Simulation summary

[r2SCAN+U+rVV10] CoAlCl6 (space group C2): hole mass (at 13° from [101]) = 1.9 m_e, hole mass (along b) = 2.3 m_e, hole mass (at 15° from [10−1]) = 12 m_e
[hybrid DFT (HSE06)] LaPtSbO6 (space group P312, #149): energy of formation = -1.9 eV per atom
[r2SCAN+U] lithium chromium vanadium oxide (Li3Cr2VO6) (space group C2/m, #12): nearest neighbours (Cr–O) = 2.00 Å, nearest neighbours (V–O) = 2.01 Å, nearest neighbours (Li–O) = 2.06 Å
[hybrid DFT (HSE06)] Ti-Pt-Au compound Ti3Pt2Au (space group P4/mmm, #123), same cell size and shape as Sc3Pt2Au: net moment = 0.6 μB per atom
[DFT (r2SCAN)] zinc arsenide (ZnAs) (space group P-1, #2): volume = 21 Å³ per atom [experimental value: ZnAs (Pbca): volume 19.46 Å³/atom (100 K, diffraction)]
[r2SCAN+rVV10] Y4SnTe4 (space group C2/m): mean phonon frequency = 116 cm-1, Debye temperature of the mean phonon frequency = 223 K, widest phonon gap = 0 cm-1, zero point energy = 21.6 meV/atom, isochoric specific heat at 298 K = 0.221 J/(g K)
[DFT (r2SCAN)] calcium rhodium gallium silicide (CaRh3GaSi) (space group P-6m2, #187): volume = 17 Å³ per atom
[DFT (r2SCAN)] Sr-Mg-Cu compound SrMg2Cu9 (space group P6_3/mmc, #194): states at the Fermi level = 0.36 per eV per atom